Calculated properties

We ran r²SCAN on Sr<sub>2</sub>MnPt<sub>3</sub>Ga<sub>4</sub> in No. 115 and found that its magnetization M is 0.00 μB per atom.
When SnZrS<sub>3</sub>Se in No. 8 is calculated with optPBE-vdW, the theoretical electronic band gap is 0.00 eV.
We ran r2SCAN+rVV10 on Na<sub>2</sub>AgSnCl<sub>6</sub> in No. 146 and found that its unscreened plasma energy of the conduction electrons is 1.62 eV, its minimum unscreened ħω_p over polarizations is 1.43 eV, its lowest plasmon energy is 0.93 eV, its interband threshold energy E<sub>ib</sub> is 1.54 eV, its above-plasmon transparency window width is 0.60 eV and its solar absorptance of an opaque sample is 86 %.
We ran r2SCAN+rVV10 on PaNBr in No. 166 and found that its energy per unit area required to peel a layer from the bulk is 16.0 meV Å⁻², its exfoliation energy E<sub>exf</sub> is 35 meV/atom and its E<sub>exf</sub> (lower-energy stacking) is 16.3 meV Å⁻².
When MgSiTeO<sub>6</sub> in No. 163 (calculated at 600 K) is calculated with r²SCAN, the median heat-carrier speed in the most thermally conductive direction is 3.7 km/s and the median τ<sub>ph</sub> (heat carriers, highest-κ direction) is 4.3 ps.
When TiVRu<sub>2</sub>Si<sub>4</sub> in No. 123 (at the lattice parameters of TiVNi<sub>2</sub>Si<sub>4</sub>) is calculated with TASK, the near-Fermi-level density of states (DOS, window half-width ≈ 0.2 eV) is 0.498 states/eV per atom, the spin polarization near the Fermi level is 8.58 % and the largest local magnetic moment (spin contribution) is 1.409 μB.
When C5H3Cl2HgI2N in C2/c is calculated with r2SCAN+D3(BJ)+SOC, the average volume per atom is 19.4 Å3/atom. In the lab, C5H3Cl2HgI2N (C2/c) shows a volume of 19.44 Å³/atom (110 K, diffraction).
We ran HSE06 + spin-orbit coupling on CuSnIrS4 in Imma and found that its a-axis Seebeck coefficient α<sub>a</sub> (undoped, T = 900 K) is -688 uV/K, its intrinsic S<sub>bb</sub>(900 K) is -82 uV/K and its intrinsic Seebeck coefficient along the c axis at 900 K is -734 uV/K.
We ran r²SCAN on triclinic RbCdSbBr3Cl3 in P1 (uniaxial strain ε = -0.8% along [100]) and found that its lowest zone-center optical phonon frequency (negative if imaginary) is 26.09 cm⁻¹, its mean electronic dielectric constant ε<sub>∞</sub> is 3.237 and its long-wavelength refractive index n<sub>∞</sub> averaged over polarisation directions is 1.799.
When C<sub>15</sub>H<sub>12</sub>Br<sub>2</sub>O in No. 9 is calculated with r2SCAN+rVV10, the stiffness coefficient c<sub>44</sub> is 3.3 GPa, the stiffness coefficient c<sub>55</sub> is 7.9 GPa, the stiffness coefficient c<sub>66</sub> is 3.0 GPa, the stiffness coefficient c<sub>15</sub> is 0.5 GPa, the stiffness coefficient c<sub>25</sub> is 2.6 GPa and the stiffness coefficient c<sub>35</sub> is -1.6 GPa.
We ran r2SCAN with HSE06 band edges on an aluminum substitutional on magnesium in YMgInS<sub>4</sub> in No. 74 (at the defect's most favorable μ limit) (remark: further charges may be stable) and found that its defect formation energy at mid-gap is -0.50 eV.
We ran r²SCAN on La<sub>2</sub>Ir<sub>3</sub>Ge in No. 166 and found that its absorption cross section per unit volume of a small sphere in water from 400 to 700 nm is 14 μm²/μm³ and its absorption cross section per unit volume of a small sphere in water from 700 to 1350 nm is 4.3 μm²/μm³.
When ScPtP in No. 11 is calculated with HSE06, the theoretical electronic band gap E<sub>g</sub> with SOC included is 0.00 eV.
We ran HSE06 on Mg on Ga's site next to P on N's site in wurtzite GaN in P63mc (remark: Mg_Ga–P_N can rearrange into a lower defect) and found that its binding energy E<sub>b</sub> (positive means attraction) for Fermi level in the middle of the gap is -0.26 eV, its binding energy E<sub>b</sub> (positive means attraction) for Fermi level at the conduction band minimum is -0.26 eV and its binding energy E<sub>b</sub> (positive means attraction) for neutral pair from neutral constituents is 0.68 eV.
We ran HSE06 on a copper substitutional on aluminum in Al<sub>25</sub>Si<sub>12.5</sub>O<sub>62.5</sub> glass (at.%) (mean across sites) (remark: this method missed its lab check; a learned potential made the glass; HSE06 spreads holes too much in silica; often inside a band) and found that its vertical charge transition level above the VBM, charge -1 to -2 is 5.90 eV and its vertical transition level (-1 → -2), depth below the conduction band minimum is -0.16 eV.
We ran r2SCAN+rVV10 on PtTe<sub>5</sub> in No. 164 and found that its volumetric mass density is 8.07 g cm⁻³, its formation energy ΔE<sub>cp</sub> relative to the most competing phases is 58 meV/atom, its crystal binding energy relative to isolated atoms is 3.26 eV per atom and its density of states at the Fermi energy is 0.23 per eV per atom.
When the 193Ir nuclear gamma resonance (NGR) spectrum of V<sub>2</sub>CrCoIr<sub>2</sub>Al<sub>2</sub> in No. 115 is calculated with r²SCAN, the site-averaged isomer shift δ<sub>IS</sub> (rel. to Ir metal) is 1.10 mm/s.
When silver cyanide (AgCN) in No. 183 is calculated with r²SCAN (remark: doubtful: it includes the strain energy of another functional's geometry), the formation enthalpy is 0.41 eV per atom. When AgCN (R3m) is measured, the formation enthalpy is 146 kJ/mol, or 0.5044 eV/atom (298 K).
We ran r2SCAN+rVV10 on BaSr<sub>5</sub>S<sub>6</sub> in No. 12 and found that its electron effective mass is 0.43 m₀.
When LaNiAuSn<sub>2</sub> in No. 129 is calculated with r²SCAN, the zz component of the La electric-field-gradient tensor in its principal axis system is 2.01 ×10²¹ V/m², the magnitude of e²qQ/h at the La site is 10.0 MHz, the highest La NQR frequency is 2.15 MHz and the zz component of the Ni electric-field-gradient tensor in its principal axis system is -1.25 ×10²¹ V/m².
We ran HSE06 + spin-orbit coupling on free holes in Cu<sub>2</sub>ZnSiTe<sub>2</sub>Se<sub>2</sub> in No. 42 and found that its maximum S²σ/τ at 300 K for abs(S) ≥ 100 μV/K is 5.8 ×10¹⁰ W/(m K² s).
When a neutral vacant platinum site (next to 3 Ga) in Mg<sub>4</sub>Pt<sub>2</sub>GaSi in No. 187 (vs. pure elements, 32 atoms/cell) is calculated with optB88-vdW (remark: doubtful: it includes the strain energy of another functional's geometry), the energy of formation is 3.56 eV.
When Ga3AlBi3N in Pmm2 is calculated with OFR2, the theoretical electronic band gap is 0.00 eV.
When monoclinic ordered Rb0.5K0.5SbS2 in C2 ((001) biaxial strain, ε = -0.8%) is calculated with r²SCAN (remark: without LO-TO splitting), the maximum zone-center phonon frequency (no LO-TO splitting) is 338 cm⁻¹.